{"compound": "CuMnRuO6", "space_group": "P-31c", "method": "HSE06 hybrid DFT", "calculated electronic band gap [eV]": 0.30}
{"compound": "LaUCd2Sb2O2", "space_group": "P4mm", "method": "HSE06 hybrid DFT", "calculated electronic band gap [eV]": 0.66}
{"compound": "ScGaAl", "space_group": "P-6m2", "method": "HSE06 hybrid DFT", "calculated electronic band gap [eV]": 0.00}
{"compound": "ZrIr2In", "space_group": "Fm-3m", "method": "HSE06 hybrid DFT", "calculated electronic band gap [eV]": 0.00}
{"compound": "GaAlBP3", "space_group": "Cm", "system": "fixed GaAlBAs3 cell", "method": "evGW@r²SCAN", "calculated electronic band gap [eV]": 2.01}
{"compound": "CuScF4", "space_group": "P-43m", "system": "at 4 GPa", "method": "AM05", "calculated electronic band gap [eV]": 1.39}
{"compound": "normal spinel MgIn2S4", "method": "evGW0", "calculated electronic band gap [eV]": 3.25}
{"compound": "CuGaBr4", "space_group": "C2", "method": "r²SCANh", "calculated electronic band gap [eV]": 3.10}
{"compound": "2H-YCuO2", "space_group": "P63/mmc", "system": "-0.5% (0001) biaxial strain", "method": "r²SCAN+rVV10", "calculated electronic band gap [eV]": 2.94, "lab value": "unstrained YCuO2 (phase not stated): optical gap = 3.5 eV"}
{"compound": "Rb2CaZn2Se4", "space_group": "C2/m", "system": "(010) slab, 4.1 Å thick film", "method": "HSE06 hybrid DFT", "calculated electronic band gap [eV]": 3.13}
{"compound": "Al2PAs", "space_group": "P-4m2", "system": "(110) in-plane biaxial strain of -3%, no out-of-plane cell relaxation", "method": "GLLB-SC", "calculated electronic band gap [eV]": 2.21}
{"compound": "HfRh2Zn", "space_group": "Pmmm", "system": "on the lattice of TaRh2Zn", "method": "HSE06 hybrid DFT", "calculated electronic band gap [eV]": 0.00}
{"compound": "CdZn2SSe2", "space_group": "Cm", "system": "+1% [100] uniaxial strain", "method": "TASK", "calculated electronic band gap [eV]": 2.53}
{"compound": "CsScO2", "space_group": "Pbca", "method": "r²SCAN+rVV10", "calculated electronic band gap [eV]": 4.65}
{"compound": "Ga5P3AsSb", "space_group": "R3m", "method": "r²SCAN0", "calculated electronic band gap [eV]": 1.50}
{"compound": "Ba3V2O8", "space_group": "R-3m", "method": "vdW-DF3-opt2", "calculated electronic band gap [eV]": 3.72, "lab value": "band gap = 3.8 eV (powder, diffuse reflectance)"}
{"compound": "Al4PAs3", "space_group": "R3m", "system": "+2% (0001) biaxial strain", "method": "mBJ", "calculated electronic band gap [eV]": 2.12}
{"compound": "BaWF7", "space_group": "P21/c", "method": "HSE06 hybrid DFT", "calculated electronic band gap [eV]": 2.20}
{"compound": "Na2Pb2(CO3)3", "space_group": "Amm2", "method": "HSE06 hybrid DFT", "calculated electronic band gap [eV]": 4.86}
{"compound": "CsTl2I3", "space_group": "P-3m1", "method": "GGA-PBEsol", "calculated electronic band gap [eV]": 2.38}
{"compound": "Ca3EuZr4O12", "space_group": "Pm", "method": "HSE06 hybrid DFT", "calculated electronic band gap [eV]": 1.89}
{"compound": "CsPbScF6", "space_group": "P312", "method": "HSE06 hybrid DFT", "calculated electronic band gap [eV]": 6.15}
{"compound": "Pb4CdF10", "space_group": "R-3m", "method": "HSE06 hybrid DFT", "calculated electronic band gap [eV]": 5.13}
{"compound": "Ni2In2SnSb", "space_group": "P-4m2", "method": "HISS", "calculated electronic band gap [eV]": 0.00}
{"compound": "Ta2W3Mo4", "space_group": "P-3m1", "method": "HSE06 hybrid DFT", "calculated electronic band gap [eV]": 0.00}
{"compound": "CdBr2", "system": "ultrathin sheet, parallel-stacked bilayer, Br on top of Br", "method": "DFT-LDA", "calculated electronic band gap [eV]": 3.03}
{"compound": "Ti3Fe8In", "space_group": "R3m", "method": "r2SCAN meta-GGA", "calculated electronic band gap [eV]": 0.00}
{"compound": "FrLi2Te2", "space_group": "P4/nmm", "method": "HSE06 hybrid DFT", "calculated electronic band gap [eV]": 0.00}
{"compound": "MgHg2Cd2Se5", "space_group": "I-4m2", "method": "GW (G0W0@r²SCAN)", "calculated electronic band gap [eV]": 1.07}
{"compound": "Ti2Se", "space_group": "P63/mmc", "system": "-1.2% (0001) biaxial strain", "method": "WC", "calculated electronic band gap [eV]": 0.00}
{"compound": "EuH2P2O7", "space_group": "C2/c", "method": "r2SCAN meta-GGA", "calculated electronic band gap [eV]": 0.67}
{"compound": "Y8Pt3PTe4", "space_group": "R-3m", "method": "r²SCAN+rVV10", "calculated electronic band gap [eV]": 0.00}